Simulation summary

| Formula | Space group | System | Theory | Remark | Theoretical band gap [eV] | expt. |
|---|---|---|---|---|---|---|
| dicopper oxide | #224 | under 5 GPa | WC | - | 0.61 | Cu2O (cuprite, Pn-3m) at ambient pressure: band gap 2.2 eV |
| half-Heusler titanium cobalt antimonide | #216 | - | GW (G0W0@PBE) | - | 1.47 | - |
| tin(IV) oxide | #15 | - | HSE06@PBE | - | 2.75 | SnO2 (rutile, P42/mnm): band gap 3.7 eV |
| calcite-type scandium orthoborate | - | - | GLLB-SC | - | 7.85 | - |
| wurtzite AlN | P63mc | at 8 GPa | revTPSS | - | 4.41 | AlN (wurtzite, P63mc) at ambient pressure: band gap 6.02 eV (298 K) |
| cubic lead zirconium oxide | - | under 4 GPa | HSE06@PBE | - | 3.50 | - |
| SnGeSi | #44 | biaxially strained by -0.8% in the (100) plane | PBEsol | - | 0.00 | - |
| LaPmO₃ | #8 | - | HSE06 | 4f levels left out | 4.95 | - |
| LiBeCl₃ | #20 | - | DD-r2SCANH | - | 9.88 | - |
| potassium antimony hexafluoride | #216 | - | PBE0 | - | 8.78 | - |
| bcc elemental chromium | - | under 4 GPa | r2SCAN | - | 0.00 | Cr (Im-3m) at ambient pressure: band gap 0 eV (a metal, no gap) |
| cubic BaCl2 | Fm-3m | - | GW (G0W0@PBE) | - | 7.71 | - |
| Y₂AgI₂ | #164 | - | PBE | - | 0.00 | - |
| ordered Ga₀.₅Al₀.₅N | #156 | biaxially strained by +2% in the (112̄0) plane | r2SCAN | - | 2.99 | - |
| GaAl2As3 | I-4m2 | - | HSE06@PBE | - | 2.02 | - |
| tin(II) selenide | #129 | - | rev-vdW-DF2 | - | 0.00 | SnSe (Pnma): band gap 0.9 eV (approximate) |
| pre-perovskite PbTiO3 | I4/m | - | an optimally tuned hybrid with spin-orbit coupling | - | 3.67 | - |
| Cs₂In₃Br₉ | #150 | - | HSE06 | - | 1.87 | - |
| 3R-MoSSe | - | atomically thin sheet, number of layers: 1 | LDA (VWN) | - | 1.68 | MoSSe (P3m1): optical gap 1.68 eV (film, 1 layer, photoluminescence) |
| YInN2 | R-3m | - | LDA | - | 1.88 | - |
| HgSn2Br6 | C2/m | - | HSE06 | - | 2.65 | - |
| h-boron nitride | #194 | - | HSE06 | - | 4.95 | band gap 6.4 eV (hexagonal, approximate) |
| ScBN₂ | #156 | keeping the AlBN₂ lattice | HSE03 | - | 2.68 | - |
| NaCo(CO₃)₂ | #148 | - | PBEsol | - | 1.32 | - |